## BaBiAuSe3 (P21/m)
r2SCAN+rVV10 results
C44: 17.8 GPa
C55: 15.8 GPa
C66: 39.7 GPa
C15: -5.7 GPa
C25: -0.1 GPa
C35: -1.4 GPa

## LiCu2O2 (Pnma), (001) surface
r2SCAN+rVV10 results
VBM depth below vacuum: 4.01 eV

## CdMg₂Se₄Zn (I4̄2m, no. 121), V_Mg, optimal growth conditions for forming the defect
r2SCAN+rVV10 with HSE06 band edges results
remark: further charges may be stable
defect formation enthalpy with the Fermi energy at midgap: 1.72 eV

## Hg₂Mg₃Se₃Te₂ (Cm, no. 8)
mTASK results
optical absorption threshold at 10 per micron: 2.599 eV
589 nm reflectivity: 20.43 %
refractive index at a wavelength of 589 nm: 2.631
589 nm extinction coefficient: 0.201
refractive index at a wavelength of 193 nm: 2.519
193 nm extinction coefficient: 0.405

## ordered Hf₀.₂₅Ti₀.₇₅O₂ (P2/c, no. 13)
HSE06 results
cell volume per atom: 10.7 A^3/atom

## AsC₂V₄Zn (P6̄m2, no. 187)
r2SCAN results
bulk modulus K: 182 GPa

## Nb4ZnC2Sb (P-6m2)
r2SCAN results
average QTAIM charge of Nb: 1.31 e
average QTAIM charge of Zn: -0.67 e
average QTAIM charge of C: -1.89 e
average QTAIM charge of Sb: -0.79 e

## copper(I) tetracyanoborate (CuBC₄N₄) (P4̄3m, no. 215), (111)-plane biaxial strain: +1.2%
N12 results
static dielectric constant: 3.1

## CrP₂S₆ (R3, no. 146), at T = 600 K
r2SCAN+rVV10 results
remark: metallic, and in good metals electrons carry most of the heat; the lattice part leaves out scattering by electrons, so may be too high
lattice thermal conductivity κ_L in the a direction: 5.4 W/mK
b-direction phonon thermal conductivity k_ph: 5.4 W/mK
LTC along the c-axis: 1.0 W/mK

## MnO₂Ra (P3₁21, no. 152)
r2SCAN+U results
shortest Mn–O distance: 1.98 Å
shortest Ra–O distance: 2.79 Å

## AgCd₂GaTe₄ (I4̄2m, no. 121), (001)-plane biaxial strain: +1%
HSE06 results
unit-cell parameter a: 6.541 Å
cell length c: 12.47 Å
mass per unit volume: 5.684 g/cm3
nearest-neighbor distance averaged over all atoms: 2.719 Å
distance from silver to the closest atom in its first coordination shell: 2.837 Å
longest Ag–neighbour distance in the first coordination sphere: 2.837 Å

## ditungsten boride (W₂B) (I4/mcm, no. 140)
HSE06 results
ΔE_f: -0.27 eV atom⁻¹
experiment: formation enthalpy -66.9 kJ/mol (tetragonal, 298 K)

## 4H-SiC(0001) with a Mo₂B overlayer
r2SCAN results
specific interface energy γ_i: 2.49 J m-2

## P63/mmc NbSe2(0001) on I-43d Bi4Si3O12(110)
r2SCAN+rVV10 results
shortest nearest-neighbour distance across the interface: 1.83 Å
interface dipole Δ: 0.865 eV

## La3Mg2Sb3O14 (R-3m)
r2SCAN results
size of the Sb NMR quadrupolar coupling C_Q: 209 MHz
highest NQR transition frequency for Sb: 62.6 MHz

## BaCl₈NbTl₂ (P2/m, no. 10)
r2SCAN+rVV10 results
energy offset ΔE to the next same-spin valence band: 1.21 eV

## dicalcium manganate (Ca₂MnO₄) (I4/mmm, no. 139)
HSE06 results
calculated band gap: 2.56 eV

## In₂Pt₂Zn₃ (P6₃/mmc, no. 194)
r2SCAN results
spectral width of the hyperbolic regime: 0.00 eV
⟨ε_2^inter⟩ (800–2500 nm): 40

## Cs2SiH6 (Fm-3m)
r2SCAN results
electron effective mass m*: 0.44 m_e

## La₂O₆TiV (P2₁/c, no. 14)
r2SCAN+U results
vibrational free energy F_vib at T = 50 K: 59 meV atom⁻¹
vibrational free energy F_vib at T = 100 K: 57 meV atom⁻¹
vibrational free energy F_vib at T = 200 K: 47 meV atom⁻¹
vibrational free energy F_vib at T = 298 K: 29 meV atom⁻¹
vibrational free energy F_vib at T = 600 K: -63 meV atom⁻¹
vibrational free energy F_vib at T = 1000 K: -242 meV atom⁻¹

## RbS₂Y (P3̄m1, no. 164)
sX-LDA results
calculated band gap: 2.88 eV
experiment: RbS2Y (R-3m): band gap 4.04 eV (doped, band edge in photoluminescence excitation)

## Bi₃GaS₆ (Cmc2₁, no. 36)
r2SCAN+rVV10 results
mean force-constant self-term for Bi: 80 N/m
mean force-constant self-term for Ga: 176 N/m
mean force-constant self-term for S: 99 N/m

## YCo₅(101̄0)/CaPtF₆(011̄2)
r2SCAN+rVV10 results
remark: this method failed a lab check: work of separation
ideal work of separation (W_sep): 4.34 J m-2

## MgPd₉Y₂ (P4/mmm, no. 123)
r2SCAN results
partial DOS of Y 4d states at E_F per eV and Y atom: 0.45
partial DOS of Pd 4d states at E_F per eV and Pd atom: 0.67